DFT results

We ran HSE06 on CsAgPb2Cl6 (P1, triclinic) and found that its computed band gap is 3.71 eV.
We ran r2SCAN+rVV10 on Ga4NP2As (Cm, monoclinic) (under biaxial strain of -1.2% in the (001) plane) and found that its computed band gap is 0.00 eV.
When Zn4In3HgAl4 (I4mm, tetragonal) is calculated with HSE06, the computed band gap is 0.00 eV.
When AgAuN4Te2 (P-1) (+0.75% uniaxial strain along [010]) is calculated with HLE17, the computed band gap is 0.38 eV.
We ran HSE06 on CsTl(SH)2 (I4/m) and found that its computed band gap is 2.83 eV.
When Ag2SrO2 (P-3m1, trigonal) (same cell size and shape as Na2SrO2) is calculated with LDA, the computed band gap is 0.00 eV.
When the (111) surface plane of Sr (Im-3m, cubic) (8.1 Å thick layer) is calculated with PBEsol+D3(BJ), the computed band gap is 0.00 eV. Experiment gives bulk Sr (Fm-3m) a band gap of 0 eV (a metal, no gap).
When BaTaO3 (Pm-3m, cubic) is calculated with HSE03+SOC, the computed band gap is 0.00 eV.
We ran HSE06 on Sr4SbAsBr2 (P21/m, monoclinic) and found that its computed band gap is 1.59 eV.
We ran r2SCANh on Sc17OsMo3O36 (P1) and found that its computed band gap is 1.28 eV.
We ran r²SCAN on Nb2Ni3S8 (Pbam, orthorhombic) and found that its computed band gap is 0.49 eV.
We ran HSE06 on Mg3Zn2O5 (I4/mmm, tetragonal) (+5.4% shear, axes [001] and [100]) and found that its computed band gap is 3.97 eV.